Calculated properties

Crystal  Symmetry  Case  lab value  Method  Remark  Result
AsMnO4  P21/c  -  -  r2SCAN+U  -  B_0 73 GPa
Br6InPu2  P-31m  -  -  r2SCAN+U  -  distance to the convex hull 56 meV per atom; D_calc 5.10 g cm⁻³
amorphous Al0.25Si0.125O0.625  -  Ga dopant on an Al site, mean over sites  -  HSE06  this method failed its lab check; a learned potential made the glass; HSE06 spreads holes too much in silica; the carrier often lies away from the defect  donor level (+1/0) above E_v 0.49 eV; donor level (+1/0) below E_c 5.25 eV
(10-12) AuGeY surface  P63mc  outermost layer Au, subsurface Ge and 2 Y and, on the other side, outermost layer Ge, subsurface Au and 2 Y  -  r2SCAN  -  mean specific surface energy 1.14 J/m^2; average isotropic surface stress (positive = tensile) 1.1 N/m
MgMnO8P2Sr  P-1  -  -  r2SCAN+U  -  distance to the convex hull 15 meV per atom; D_calc 3.77 g cm⁻³
Au2SbZn  R3m  -  -  MACE-MPA-0 (machine-learned potential)  without LO-TO splitting  top zone-centre optical mode 136 cm-1
DyTl  Pm-3m  -  volume 26.22 Å³/atom (diffraction)  r2SCAN  -  cell volume per atom 26.7 Å^3/atom
AgBaSScSe2  Cmcm  p-type carriers  -  r2SCAN + spin-orbit coupling  -  maximum power factor divided by relaxation time at 600 K 14 ×10¹⁰ W/(m K² s); maximum power factor divided by relaxation time at 900 K 27 ×10¹⁰ W/(m K² s)
CCuFeSc2  P4/mmm  -  -  r2SCAN  -  largest sphere-integrated spin magnetic moment 1.84 μB
Cd2MgS4Zn  I-4  -  -  Boltzmann equation in r2SCAN+rVV10  -  r2SCAN Boltzmann-transport lattice thermal conductivity anisotropy (highest/lowest direction) at 300 K 1.07; r2SCAN BTE phonon thermal conductivity κ_ph in the direction of poorest heat conduction at 300 K 7.70 W m-1 K-1; mean phonon Γ/ω (r2SCAN+vdW, 300 K) 1.4 %; direction-averaged lattice contribution to the thermal conductivity at 300 K from Boltzmann transport theory at the r2SCAN level 8.06 W m-1 K-1
GeInLu2  Amm2  -  -  r2SCAN+SOC  -  density of states within about 0.2 eV of the Fermi energy 0.523 states/eV per atom; ⟨v_F⟩ 4.658 10⁵ m/s
ClO2U  Cmcm  -  -  r2SCAN+rVV10  -  calculated E_g (1L) 1.02 eV; calculated minimum direct band gap of the monolayer 1.04 eV; calculated monolayer bandgap with SOC 0.80 eV
ScNiB3  Cmcm  -  -  r2SCAN  -  avg. Bader vol. (Sc) 8.7 Å^3; avg. Bader vol. (Ni) 10.6 Å^3; avg. Bader vol. (B) 8.8 Å^3
CoGaIn2La6  R-3  -  -  r2SCAN  -  orbital-resolved DOS at E_F for Ga 4p (eV⁻¹ per Ga atom) 0.21
GaNb6Rh  Pm-3  -  -  PET-OMat-S (machine-learned potential)  -  E_form -0.23 eV atom⁻¹
Bi3La4O4Sr2Te  P4/mmm  -  -  r2SCAN  -  D_calc 6.84 g cm⁻³; energy relative to the most stable decomposition products 50 meV per atom; cohesive energy E_c 5.32 eV atom⁻¹; DOS at E_F 0.18 per eV per atom
(11-20) BBi3O9Te surface  P63  outermost layer Bi, subsurface Bi and 2 O, from the bulk band edges  -  HSE06  -  CBM depth below vacuum 2.76 eV
Br6CrSb  C2  -  -  r2SCAN+U+rVV10  -  average Cr Bader charge 1.49 e; average Sb Bader charge 1.43 e; average Br Bader charge -0.49 e
YMn4B4  P2/c  -  -  r2SCAN  -  total magnetic moment per atom 0.00 μB per atom
Hf5Bi  Cmmm  -  -  r2SCAN  -  real part ε_1 of the complex permittivity for 633 nm light 0.59; ε″(633 nm) 21
GdPS2Se2  P-1  -  -  r2SCAN+rVV10 shifted to the HSE06 gap  -  long-wavelength refractive index 2.45; high-frequency dielectric constant ε_∞ 6.00; index of refraction at 589 nm 2.60; birefringence in the long-wavelength limit 0.161; birefringence at 589 nm 0.202; direct absorption onset at α = 1 μm⁻¹ 3.02 eV
CeLaN2  R-3m  -  -  r2SCAN  -  minimum Ce–N interatomic distance 2.53 Å; minimum La–N interatomic distance 2.65 Å
MgMn2O4  P21  -  -  r2SCAN+U  -  Mg-site V_zz 1.72 ×10²¹ V/m²; EFG asymmetry parameter η at the Mg site 0.21; unsigned quadrupole coupling constant (QCC) of Mg 8.28 MHz; highest nuclear quadrupole resonance frequency of magnesium 2.46 MHz
NpO6RhY  P-31c  -  -  r2SCAN  -  cell volume per atom 13.3 Å^3/atom